Benchmark for RbO3Br (R3m)

Lattice constant a: calculated: PBE 6.291 Å; PBEsol 6.143 Å; r²SCAN 6.198 Å | experiment: 6.2 Å (G0_7 type); 6.218 Å
Lattice constant c: calculated: r²SCAN 8.062 Å; PBEsol 8.096 Å | experiment: 8.099 Å (298 K, X-ray powder diffraction); 8.12 Å (G0_7 type)
Formation energy: calculated: LDA -0.813 eV/atom; PBEsol -0.772 eV/atom; r2SCAN+rVV10 -0.735 eV/atom; LAK -0.821 eV/atom; r²SCAN -0.679 eV/atom; r2SCAN+D3(BJ)-ATM -0.768 eV/atom | experiment: -367.3 kJ/mol, or -0.7613 eV/atom (formation enthalpy, 298.15 K, National Bureau of Standards evaluation of thermochemical measurements); -367 kJ/mol, or -0.761 eV/atom (formation enthalpy, 298.15 K)
Entropy at 300 K: calculated: PBEsol 156.4 J/(K mol RbO3Br) | experiment: 159 J/(mol K) (standard entropy, hexagonal, 298 K); 161.1 J/(mol K) (standard entropy, 298 K)